Calculated properties

Task: estimate the HSE06 result for Ba2ZnN2 in I4/mmm, no. 139.
Answer: theoretical E_g^dir 1.39 eV, ρ_calc 5.43 g/cm^3 and ΔE vs. competing phases -14 meV atom⁻¹

Q: What does HSE06 give for OsC4O4Cl2 in C2/c?
A: The theoretical E_g^dir is 4.22 eV, the theoretical E_g^SOC is 4.13 eV and the theoretical minimum direct band gap with spin-orbit coupling is 4.13 eV.

Experiment gives WMoSe2S2 (alloy, P63/mmc) an optical gap of 1.74 eV (nanostructure, UV-Vis absorbance).
Q: What does HSE06 give for WMoSe2S2 in P-6m2?
A: The theoretical E_g^dir is 1.41 eV and the theoretical E_g^SOC is 1.18 eV.

Task: estimate the HSE06 result for CsSrCrO4 in P21/m.
Answer: theoretical E_g^dir 2.29 eV